Calculated properties

Formula  Space group  Case  Method  Result  experiment
Fe₂O₅Sr₃  #71  -  r²SCAN+U  vibrational entropy at 50 K 14 J/(mol K); vibrational entropy at 100 K 64 J/(mol K); vibrational entropy at 200 K 167 J/(mol K); vibrational entropy at 298 K 247 J/(mol K); vibrational entropy at 600 K 408 J/(mol K); vibrational entropy at 1000 K 532 J/(mol K)  -
AsCa₂Ge₃Pt₄  #115  -  r2SCAN meta-GGA  energy above hull (E_hull) 51 meV per atom; cohesive energy 4.96 eV/atom; total DOS at the Fermi energy 0.41 per eV per atom; Sommerfeld constant without mass enhancement 9.8 mJ/(mol K²); mass density 10.07 g cm⁻³; ΔEf with SOC -0.797 eV/atom  -
K₂O₆Se₂Zn  #166  -  r2SCAN meta-GGA  CV,m at 50 K 59 J/(mol K); CV,m at 100 K 128 J/(mol K); CV,m at 200 K 190 J/(mol K); CV,m at 298 K 221 J/(mol K); CV,m at 600 K 256 J/(mol K); CV,m at 1000 K 267 J/(mol K)  -
CaSi₈Sr₃  #155  -  r2SCAN meta-GGA  energy above hull (E_hull) 15 meV per atom; cohesive energy 4.14 eV/atom; total DOS at the Fermi energy 0.15 per eV per atom; Sommerfeld constant without mass enhancement 4.1 mJ/(mol K²); mass density 3.20 g cm⁻³  -
spinel LiO₄Ti₂  #227  -  r²SCAN+DMFT at 600 K, paramagnetic  DMFT quasiparticle mass enhancement m*/mb 1.45; Sommerfeld constant per formula unit calculated within DMFT 12.4 mJ/(mol K²); largest equal-time local moment along one axis in DMFT 1.23 Bohr magnetons; largest screened local moment along one axis from paramagnetic DMFT 0.19 Bohr magnetons; Eg (DMFT, paramagnetic) 0.0 eV  Sommerfeld coefficient = 19.18 mJ/(mol K²) (from 8 to 20 K, from the heat capacity, on a polycrystal)
C₈Si₆TaV  #6  +3% strain along the [100] axis, no transverse cell relaxation  PBEsol+DMFT  γ 25.12 mJ/(mol K²)  -
Ru2PtGa4  I4/mmm  -  PBEsol+DMFT  γ 9.233 mJ/(mol K²)  -
V2Co2Rh  P4/mbm  -  r2SCAN meta-GGA  energy above hull (E_hull) 107 meV per atom; cohesive energy 4.98 eV/atom; total DOS at the Fermi energy 0.66 per eV per atom; Sommerfeld constant without mass enhancement 7.75 mJ/(mol K²); mass density 8.90 g cm⁻³  -
Sc3NiZn2  Cmmm  -  r2SCAN meta-GGA  energy above hull (E_hull) 9 meV per atom; cohesive energy 3.70 eV/atom; total DOS at the Fermi energy 0.66 per eV per atom; Sommerfeld constant without mass enhancement 9.42 mJ/(mol K²); mass density 5.14 g cm⁻³  -
GaPt₂Te₃  #164  -  r²SCAN+rVV10  energy above hull (E_hull) 78 meV per atom; cohesive energy 4.23 eV/atom; total DOS at the Fermi energy 0.21 per eV per atom; Sommerfeld constant without mass enhancement 3.00 mJ/(mol K²); mass density 9.74 g cm⁻³; ΔEf with SOC -0.399 eV/atom  -
NiRhSb  #129  -  PBEsol+DMFT  γ 1.221 mJ/(mol K²)  -
FMoO₄P  #12  -  r²SCAN+U  CV,m at 50 K 16.8 J/(mol K); CV,m at 100 K 46.9 J/(mol K); CV,m at 200 K 91.7 J/(mol K); CV,m at 298 K 117.6 J/(mol K); CV,m at 600 K 152.6 J/(mol K); CV,m at 1000 K 165.9 J/(mol K)  -
B₄Co₃Fe₄Pd  #38  -  PBEsol+DMFT  γ 121.0 mJ/(mol K²)  -
CuLa₃Mg₃Pt₂  #189  -  r2SCAN meta-GGA  energy above hull (E_hull) 0.0 meV per atom; cohesive energy 4.28 eV/atom; total DOS at the Fermi energy 0.67 per eV per atom; Sommerfeld constant without mass enhancement 14.13 mJ/(mol K²); mass density 7.37 g cm⁻³; ΔEf with SOC -0.694 eV/atom  -
In₇Ir₂Zr  #139  -  r2SCAN meta-GGA  energy above hull (E_hull) 29 meV per atom; cohesive energy 3.99 eV/atom; total DOS at the Fermi energy 0.30 per eV per atom; Sommerfeld constant without mass enhancement 7.1 mJ/(mol K²); mass density 9.78 g cm⁻³; ΔEf with SOC -0.317 eV/atom  -
AlCaIr  #62  -  r2SCAN meta-GGA  energy above hull (E_hull) 23 meV per atom; cohesive energy 4.99 eV/atom; total DOS at the Fermi energy 0.41 per eV per atom; Sommerfeld constant without mass enhancement 2.88 mJ/(mol K²); mass density 7.46 g cm⁻³; ΔEf with SOC -0.701 eV/atom  -